Formula, Space group, System, Method, Remark, Result, measured
CrPt₅, P6̄2m, -, optB88-vdW, not the ground state, V/N 15.4 Å3/atom, -
Sr₄AlSn₈, Pmm2, -, r2SCAN, -, density of states at the Fermi energy including spin-orbit interaction 0.47 per eV per atom, -
BaSr₅Zn₆, Cmmm, -, r2SCAN, -, formation energy -0.16 eV/atom, -
Mg₃HgO₄, Cmmm, "F replacing O, Wyckoff position 4h (0.22, 0, 0.5), chemical potentials set by the host's decomposition phases", r2SCAN with HSE06 band edges, -, formation energy for E_F in the middle of the band gap 0.40 eV, -
In₂Te₃, I4₁md, "Sb replacing Te, on the 8b lattice site at 0, 0.24, 0.23", r2SCAN+rVV10 with HSE06 band edges, -, number of unpaired electrons in the +1 charge state 0.00; number of unpaired electrons in the 0 charge state 1; number of unpaired electrons in the -1 charge state 0.00, -
HfTiAs2, P63mc, "(0001) surface, ending in Ti over As", r2SCAN, -, electron work function 3.77 eV, -
Ca₃Cu, P4/mmm, -, r2SCAN, -, formation energy 0.01 eV/atom, -
AgAlSe₂O₈, C2/m, -, HSE06+BSE, -, lowest direct exciton binding energy 1.180 eV; n at 589 nm including e–h interaction 1.797, -
In2Al4PSb5, Cm, -3.6% biaxial strain in the (001) plane, PBEsol, -, mean in-plane stress σ_∥ (positive = tensile) -4.448 GPa, -
Ta₃VO₈, Cm, -, r2SCAN+U, -, crystal density 7.55 g/cm3, -
Ti₅Zn₃, P4/mmm, -, r2SCAN, -, real permittivity ε′ at 633 nm -1.4; imaginary part of the dielectric function at 633 nm 27, -
RaSrCl₄, P4/mmm, -, r2SCAN+rVV10, -, calculated band gap 5.46 eV, -
(1 2 2)-oriented Sm₄PdO₇ surface, P1̄, -, r2SCAN, -, surface energy σ 1.24 J/m², -
RhTe6I3, R-3c, -, rev-vdW-DF2, -, calculated width of the largest electronic gap close to E_F 0.821 eV; calculated energy gap between occupied and unoccupied states 0.821 eV, -
Na₂PuF₆, Immm, -, r2SCAN+U, -, formation energy -3.55 eV/atom, -
YSc₂Ag₆, C2/m, -, r2SCAN, -, plasma energy ħω_p 3.10 eV; rms band velocity at the Fermi level 4.01 ×10⁵ m/s; resistivity–mean free path product (ρλ) 22.9 ×10⁻¹⁶ Ω m²; smallest principal plasma frequency 3.06 eV; ħω_p (max) 3.14 eV; product of resistivity and electron mean free path along the most favourable axis 22.4 ×10⁻¹⁶ Ω m², -
Ca₈RhBi₂, C2/m, -, r2SCAN, -, magnitude of m_s(Rh) with SOC 0.17 Bohr magnetons; net spin moment μ_S from a spin-orbit calculation 1.56 μB per formula unit, -
Ti₄SnGeN₂, P6̄m2, -, r2SCAN, -, electron occupation of the 4s subshell per germanium atom 1.5; centroid of the occupied Ge 4s PDOS (E_F = 0) -9.09 eV; electron occupation of the 4p subshell per germanium atom 2.9; centroid of the occupied Ge 4p PDOS (E_F = 0) -3.55 eV; electron occupation of the 2p subshell per nitrogen atom 4.1; centroid of the occupied N 2p PDOS (E_F = 0) -5.72 eV, -
LaCuMgTe₃, P2₁/m, -, r2SCAN+rVV10, -, V/N 27.9 Å3/atom, -
BaPd₂Se₄, P2₁/m, -, r2SCAN+rVV10, -, elastic shear modulus 17.7 GPa; elastic modulus 47.0 GPa; lateral contraction ratio ν 0.33; crystal density 6.32 g/cm3; B 44.8 GPa; universal anisotropy index (5G_V/G_R + K_V/K_R − 6) 0.89, -
CaNiPt, Imma, -, r2SCAN, -, Ca-site V_zz -0.50 ×10²¹ V/m²; Ca quadrupolar asymmetry parameter η_Q 0.96; magnitude of the Ca quadrupole coupling constant 0.497 MHz; highest ν_NQR(Ca) 0.096 MHz; Ni-site V_zz -1.60 ×10²¹ V/m²; Ni quadrupolar asymmetry parameter η_Q 0.61, -
LiMg2NTe, P4/mmm, -, PBEsol, -, calculated minimum direct band gap 1.086 eV, -
KTaO3, Pm-3m, -, PBE+D3, -, elastic stiffness c33 436 GPa; elastic stiffness c44 99.3 GPa; elastic stiffness c66 99.3 GPa, "C44 99 GPa (cubic perovskite, single crystal, Brillouin scattering)"
BeZnSi2P4, I-4, -, Boltzmann equation in r2SCAN, -, "r2SCAN BTE coherent share of κ_lat at room temperature 0.17 %; ratio of largest to smallest principal lattice thermal conductivity at room temperature from the phonon Boltzmann equation at the r²SCAN level 1.08; lowest directional κ_L at room temperature (r2SCAN, phonon BTE) 37.37 W m⁻¹ K⁻¹; mean relative spectral width of the phonon modes at room temperature from Boltzmann transport theory at the r²SCAN level 0.37 %; r²SCAN-calculated mean κ_ph at room temperature 39.44 W m⁻¹ K⁻¹", -
CaSn2Bi, P4/mmm, 119Sn Mössbauer spectrum, r2SCAN+rVV10, -, δ(Sn) relative to CaSnO₃ or SnO₂ 2.69 mm/s; QS(Sn) -0.99 mm/s; Sn-site V_zz 11.4 ×10²¹ V/m²; Sn quadrupolar asymmetry parameter η_Q 0.51, -
K₃(SeO₄)F, I4/mcm, Cl replacing O, r2SCAN with HSE06 band edges, -, emission bandwidth at room temperature for hole capture by a center of charge -1 0.68 eV, -
K3F2Br, Immm, "(100) surface, 4.3 Å film", PBEsol, -, surface ionization energy 5.36 eV, -
Ca2PtGe3, Cm, -, r2SCAN, -, worst-axis ρ_0λ 68.4 ×10⁻¹⁶ Ω m², -
ZrP₂S₈, P4̄n2, -, HSE06, -, calculated band gap 2.25 eV, -
SrZrTeO₆, P3̄1c, temperature: 300 K, r2SCAN, -, lattice heat conductivity 5.0 W m⁻¹ K⁻¹; monoisotopic lattice thermal conductivity 5.0 W m⁻¹ K⁻¹; phonon thermal conductivity for a grain size of 100 nm 3.6 W m⁻¹ K⁻¹; thermal diffusivity of the lattice 2.3 mm²/s; heat capacity at constant volume (C_v) 2.11 MJ/(m³ K); heat-capacity-weighted anharmonic phonon linewidth as a percentage of frequency 1.5, -
Li₅NAt₂, Immm, -, r2SCAN + spin-orbit coupling, -, SOC-induced valence-band spin splitting 0.00 meV; VB spin-splitting coefficient α 0.00 eV Å; magnitude of the conduction-band spin splitting 0.00 meV; spin-splitting parameter α of the conduction band 0.00 eV Å, -
C₂₀H₃₄N₆NiO₄, P1̄, -, r2SCAN+rVV10, -, density of states effective mass for electrons 8.9 m_0; effective density of states at the conduction band edge at room temperature 6.6e+20 cm⁻³; gap to the next-higher conduction band in the same spin channel 0.91 eV; energy distance to the bottom of the conduction band of opposite spin 0.01 eV; density of states effective mass of holes 10 m_0; effective density of states for holes at room temperature 8.1e+20 cm⁻³, -